Computed values

- trigonal In₂GaN₃ (space group P-3m1, No. 164), (0001) biaxial strain, ε = +1%: GFN1-xTB (tight binding) lowest q = 0 optical phonon frequency ν_opt (minus sign if imaginary) 90.85 cm⁻¹
- Cu2HgI4 (space group P-42m): DFT-PBEsol lowest q = 0 optical phonon frequency ν_opt (minus sign if imaginary) 35.52 cm⁻¹
- trigonal AgSn₃ (space group P-3m1, No. 164): DFT-r2SCAN lowest q = 0 optical phonon frequency ν_opt (minus sign if imaginary) -31.22 cm⁻¹
- breithauptite (nickel antimonide) (space group P6₃/mmc, No. 194): DFT-r2SCAN lowest q = 0 optical phonon frequency ν_opt (minus sign if imaginary) 131.4 cm⁻¹, phonon-limited in-plane resistivity ρab at 300 K 7.717 μΩ-cm, e-ph resistivity at 300 K (I ∥ c) 9.979 μΩ-cm, electron-phonon interaction constant lambda 0.277, mean free path le of conduction electrons at 300 K 12.86 nm
- NiSi2 (space group Fm-3m): PET-OMAD-S (machine-learned potential) lowest q = 0 optical phonon frequency ν_opt (minus sign if imaginary) 312.6 cm⁻¹
- trigonal TeSe (space group P3₂21, No. 154), (0001) biaxial strain, ε = +1.6%: r2SCAN+rVV10 lowest q = 0 optical phonon frequency ν_opt (minus sign if imaginary) 46.24 cm⁻¹
- ZnO (space group F-43m), +2.4% biaxial strain in the (001) plane, other dimensions held: Tersoff (force field) lowest q = 0 optical phonon frequency ν_opt (minus sign if imaginary) 557.2 cm⁻¹
- trigonal calcium magnesium nitride (space group P-3m1, No. 164): DFT-PBEsol lowest q = 0 optical phonon frequency ν_opt (minus sign if imaginary) 185.1 cm⁻¹
- α-zirconium (space group P6₃/mmc, No. 194), 3 GPa: DFT-PBE lowest q = 0 optical phonon frequency ν_opt (minus sign if imaginary) 68.88 cm⁻¹
- trigonal magnesium phosphide (space group P-3m1, No. 164): PET-OMat-S (machine-learned potential) lowest q = 0 optical phonon frequency ν_opt (minus sign if imaginary) 143.6 cm⁻¹
- half-Heusler hafnium nickel tin: DFT-PBEsol lowest q = 0 optical phonon frequency ν_opt (minus sign if imaginary) 173.0 cm⁻¹, orientation-averaged phonon thermal conductivity at 300 K 18.66 W/m·K, orientation-averaged phonon thermal conductivity at 300 K for isotopically pure material 19.40 W/m·K; vs experimental value: thermal conductivity 6.7 W/(m K) (300 K)
- trigonal BaV₂H₂ (space group P-3m1, No. 164): DFT-PBEsol lowest q = 0 optical phonon frequency ν_opt (minus sign if imaginary) -244.0 cm⁻¹
- B2 CuZn, +2% equibiaxial strain in (111), other strain components zero: SevenNet-0 (machine-learned potential) lowest q = 0 optical phonon frequency ν_opt (minus sign if imaginary) 158.8 cm⁻¹
- hexagonal tantalum phosphide (space group P-6m2, No. 187): DFT-PBEsol lowest q = 0 optical phonon frequency ν_opt (minus sign if imaginary) 346.8 cm⁻¹
- Al3P2N (space group Imm2): DFT-PBEsol lowest q = 0 optical phonon frequency ν_opt (minus sign if imaginary) 134.7 cm⁻¹, orientation-averaged phonon thermal conductivity at 300 K 41.82 W/m·K, orientation-averaged phonon thermal conductivity at 300 K for isotopically pure material 41.83 W/m·K
- Na4Cl3Br (space group I4/mmm): MACE-MPA-0+D3(BJ) (machine-learned potential) lowest q = 0 optical phonon frequency ν_opt (minus sign if imaginary) 71.39 cm⁻¹